Simulation summary

Task: estimate the r2SCAN result for half-Heusler ScAuSn (F-43m).
Answer: electron mass in the lightest direction 0.54 mₑ, electron mass in the heaviest direction 0.54 mₑ, density-of-states mass of the electrons 1.549 mₑ, electrons' distance to the next band at their edge 1.20 eV, hole mass in the lightest direction 0.498 mₑ and hole mass in the heaviest direction 0.498 mₑ

Task: estimate the rVV10 result for a 2D form of alpha-GeSe (3-layer slab).
Answer: cleavage energy 0.5 J/m²

Task: estimate the PBE result for Al6WTi (P4/mmm, #123).
Answer: density of states within about 0.2 eV of the Fermi level 0.331 states/eV per atom

Q: What does r2SCAN give for RbYbBr3 (Pnma)?
A: The net magnetic moment is 0.0 μB per atom.

Task: estimate the r²SCAN+rVV10 result for Pb2AgSbTe4 (Cmmm, #65).
Answer: net magnetic moment 0.0 μB per atom

Q: What does PBE give for HfGeO4 (Cmmm, #65)?
A: The lattice constant a is 6.580 Å, the lattice constant b is 6.716 Å, the lattice constant c is 3.077 Å, the density is 7.696 g/cm³, the mean distance to the nearest neighbour is 1.960 Å and the shortest distance between two atoms is 1.915 Å.

Task: estimate the WC result for fluorite-type Ga2Au (5 GPa).
Answer: lowest optical phonon at the zone centre (negative if imaginary) 162.1 cm⁻¹

Task: estimate the r²SCAN+U result for K2NiF4-type CoK2F4.
Answer: lead of parallel spins with both orders on one structure -36.3 meV per magnetic atom, change of the lead of parallel spins for each 1% more volume 1.07 meV per magnetic atom, size of the moments with parallel spins over that in the opposed order 1.01 and excess volume of parallel spins over the opposed order 0.30 %

Q: What does r2SCAN give for MnPb2TeO6 (Fm-3m, #225)?
A: The density is 8.72 g/cm³ and the cohesive energy is 4.21 eV/atom.
In experiments on it, the density is 8.643 g/cm³ (cubic, single crystal, X-ray density).

Task: estimate the PBEsol result for L12 Pt3Lu (Pm-3m, #221).
Answer: electron-phonon coupling constant λ 0.279 and electrons' mean free path at 300 K 10.38 nm

Q: What does HSEsol give for Hf2ScKO6 (Amm2, #38)?
A: The calculated smallest direct gap is 5.487 eV.

Task: estimate the PET-OMAD-S (machine-learned potential) result for Mg6SbAs3 (Cm).
Answer: transverse speed of sound in a polycrystal 2.239 km/s and elastic Debye temperature 266.1 K

Q: What does GFN1-xTB (tight binding) give for a 2D form of W2NbS6?
A: The density of states within about 0.4 eV of the Fermi level is 0.488 states/eV per atom.

Q: What does PET-OMAD-S (machine-learned potential) give for GaCaSiH (P3m1, #156)?
A: The shear modulus (Hill average) is 38.71 GPa, the Young's modulus (Hill average) is 94.33 GPa, the elastic constant C11 is 140.1 GPa, the elastic constant C12 is 43.87 GPa, the elastic constant C13 is 26.82 GPa and the elastic constant C33 is 66.62 GPa.

Q: What does r²SCAN+rVV10 give for PbI2 (Pnma, #62)?
A: The lowest optical vibration at Γ is 21 cm⁻¹, the highest vibration at Γ, with the longitudinal shift is 120 cm⁻¹ and the mean frequency of the polar vibrations is 41 cm⁻¹.

Task: estimate the PET-MAD-S 1.6 (machine-learned potential) result for Ir3Cu (Pm-3m, #221).
Answer: transverse speed of sound in a polycrystal 2.383 km/s and elastic Debye temperature 331.3 K

Task: estimate the PBEsol result for Zr2VN3 (I4/mmm, #139) (remark: not the ground state).
Answer: net magnetic moment 0.2 μB per atom

Q: What does r2SCAN give for NiCaC2 (P4/mmm, #123)?
A: The formation energy is -0.1 eV per atom.

Task: estimate the PBE result for AuCdCsS2 (Cmme, #67).
Answer: density 5.57 g/cm³, energy above competing phases 3 meV/atom and cohesive energy 2.87 eV/atom

Task: estimate the r2SCAN result for NbLiO3 (Pna21, #33).
Answer: volume 11 Å³ per atom
Experimentally, NbLiO3 (R3c) has a volume of 10.63 Å³/atom (293 K, diffraction).

Q: What does PBEsol give for ordered CdS0.5Se0.5 (P-4m2, #115)?
A: The lowest optical phonon at the zone centre (negative if imaginary) is 48.24 cm⁻¹, the mean lattice thermal conductivity at 300 K is 9.133 W/(m K), the lattice thermal conductivity across the c axis at 300 K is 9.470 W/(m K) and the mean lattice thermal conductivity at 300 K with a single isotope of each element is 9.400 W/(m K).

Task: estimate the r²SCAN+U result for V2ZnO4 (I41/a, #88).
Answer: largest atomic moment 1.50 μB, magnetisation 0.00 T and lead of parallel spins over the best other order -27 meV per magnetic atom
Experimentally, V2ZnO4 (spinel) has an ordered moment of 0.6 μB (for V, approximate, below Néel temperature).

Q: What does r2SCAN give for Fe3O10S2 (P-1, #2)?
A: The volume is 11 Å³ per atom.

Q: What does r2SCAN give for Co2CsP2 (I4/mmm, #139) (remark: the magnetic order is undecided)?
A: The net magnetic moment is 0.0 μB per atom.